Computed values

| crystal | symmetry | functional | r2SCAN gap with the coupling [eV] | observed |
|---|---|---|---|---|
| BiPd$_{2}$F$_{11}$ | I4/mcm | r²SCAN + SOC | 1.14 | - |
| CsK$_{2}$In$_{3}$Br$_{6}$ | C2/m | r²SCAN + SOC | 2.65 | - |
| CdZn4Se5 | P3m1 | r²SCAN + SOC | 1.23 | Cd0.2Zn0.8Se (alloy, zincblende, F-43m): band gap = 2.37 eV (film, 300 K, spectroscopic ellipsometry) |